Reported measurements

[experimental] Mo2P3Pb2BrO15 (Fdd2, Z = 16, diffraction): unit cell volume = 5290 Å³
[experimental] B12P2 (rhombohedral, R-3m, hexagonal axes, Z = 3, ceramic, hexagonal setting, powder X-ray diffraction): unit cell volume = 369 Å³
[experimental] BeF2 (α-quartz type, P3221, Z = 3): unit cell volume = 100 Å³
[experimental] Yb3In3Ge2Au (P-62m, Z = 1, single crystal, single-crystal X-ray diffraction): unit cell volume = 205 Å³
[experimental] C5H4ON4 (C2/c, 112 atoms per cell, 123 K, diffraction): unit cell volume = 1120 Å³
[experimental] TlI (cubic B2 (CsCl type), Pm-3m, Z = 1): unit cell volume = 74 Å³
[experimental] Pt5Ca (Cu5Ca type, P6/mmm, 6 atoms per cell): unit cell volume = 107 Å³
[experimental] Zn2GeO4 (R-3, R-3, hexagonal axes, Z = 18): unit cell volume = 1650 Å³